Calculated properties

1. C₆H₆LiNO₄ (P2₁/c): r2SCAN+rVV10 vibrational entropy (50 K) 20 J/(mol K), vibrational entropy (100 K) 59 J/(mol K), vibrational entropy (200 K) 131 J/(mol K), vibrational entropy (298 K) 196 J/(mol K), vibrational entropy (600 K) 367 J/(mol K), vibrational entropy (1000 K) 536 J/(mol K)
2. chalcopyrite CuInSe₂: r2SCAN vibrational entropy (50 K) 25.2 J/(mol K), vibrational entropy (100 K) 63.6 J/(mol K), vibrational entropy (200 K) 121.2 J/(mol K), vibrational entropy (298 K) 158.4 J/(mol K), vibrational entropy (600 K) 226.8 J/(mol K), vibrational entropy (1000 K) 277.2 J/(mol K) [measured: standard entropy = 158.2 J/(mol K) (298.15 K, adiabatic calorimetry)]